DFT results

crystal & space group & system & theory & remark & bulk elastic modulus [GPa] & experiment \\
\hline
TmPdIn & P$\bar{6}$2m, No. 189 & - & GGA-PBE & - & 90 & - \\
Ni2AuSn2Sb2 & R-3m & - & r²SCAN & - & 98 & - \\
Ta$_3$TiC$_2$ & P3m1, No. 156 & - & PET-OMat-S (machine-learned potential) & doubtful: the cell is unstable against strain in DFT & 208 & - \\
Mo$_2$CAl & P$\bar{6}$m2, No. 187 & - & GGA-PBEsol & - & 225 & - \\
LiGa & P6$_3$/mmc, No. 194 & - & r²SCAN & - & 45 & - \\
Nd$_3$Re$_2$B$_{10}$ & P2/m, No. 10 & - & GGA-PBE & - & 194 & - \\
InAl$_2$P$_2$As & I$\bar{4}$m2, No. 119 & - & GFN1-xTB (tight binding) & - & 69 & - \\
epsilon-TiH2 & I4/mmm & at 6 GPa & PET-OMAD-S (machine-learned potential) & - & 170 & TiH2 (I4/mmm): bulk modulus = 142 GPa (powder, synchrotron X-ray diffraction to 90 GPa) \\
B2 YZn & Pm$\bar{3}$m, No. 221 & - & SevenNet-0 (machine-learned potential) & - & 61 & bulk modulus = 64.2 GPa (single crystal, from single-crystal elastic constants) \\
ordered In$_{0.75}$Ga$_{0.25}$Sb & P$\bar{4}$3m, No. 215 & - & DFT-LDA & - & 50 & - \\
UTa$_4$N$_4$ & I4/m, No. 87 & - & r²SCAN & - & 262 & - \\
CdTe & - & under biaxial strain of +1% in the (001) plane & GGA-PBEsol & - & 40 & unstrained CdTe (cubic, F-43m): bulk modulus = 42.4 GPa (298 K) \\
hexagonal Cu₂UCl₆ & P6̄2m & - & r²SCAN+rVV10 & - & 54 & - \\
LaScNi2C4 & C2/m & - & r²SCAN & - & 160 & - \\
cubic BAs & F-43m & - & GGA-PBEsol & - & 139 & bulk modulus = 148 GPa (cubic) \\
AlBNP & P3m1, No. 156 & [11$\bar{2}$0] axis strained uniaxially by +0.5% & GGA-PBEsol & - & 169 & - \\
EuMn$_2$Ge$_2$ & I4/mmm, No. 139 & - & r²SCAN & - & 67 & - \\
ZnPt(CN)$_6$ & Fm$\bar{3}$m, No. 225 & - & r²SCAN+rVV10 & - & 59 & - \\
KLi$_2$Sb & Fm$\bar{3}$m, No. 225 & - & PET-OMAD-S (machine-learned potential) & - & 26 & - \\
rock-salt LuS & - & - & MACE-MPA-0 (machine-learned potential) & - & 104 & - \\
B2 Mo$_{0.5}$W$_{0.5}$ & - & - & PET-OMAD-S (machine-learned potential) & - & 279 & - \\
Li$_3$Ge$_2$Si$_4$N$_9$ & P1, No. 1 & - & r²SCAN & - & 157 & - \\
zinc-blende CdS & F$\bar{4}$3m, No. 216 & under biaxial strain of -1.2% in the (001) plane & GGA-PBEsol & - & 63 & unstrained CdS (wurtzite, P63mc): bulk modulus = 62 GPa (298 K) \\
YTiGa & P4/nmm, No. 129 & - & PET-OMat-S (machine-learned potential) & - & 70 & - \\
CaLaCuSe2S & Cmcm & - & r²SCAN+rVV10 & - & 66 & - \\
Fe$_2$Co$_2$Ni$_3$Pt & I4mm, No. 107 & - & EAM (force field) & - & 171 & - \\
cubic Cs₂ScTaTe₆ & Fm3̄m & - & r²SCAN & - & 40 & - \\
GeF2 & P212121 & - & r²SCAN+rVV10 & - & 19 & - \\
ordered Si$_{0.5}$Ge$_{0.5}$ & Pmma, No. 51 & under biaxial strain of -0.5% in the (001) plane & GGA-PBEsol & - & 83 & - \\
CsPt & P6$_3$/mmc, No. 194 & - & r²SCAN+rVV10 & - & 34 & - \\
V$_4$MoBC$_4$ & Cmcm, No. 63 & nonmagnetic calculation & GGA-PBE & - & 299 & - \\
monoclinic HgSc₂Se₄ & P2/m & - & r²SCAN+rVV10 & - & 34 & - \\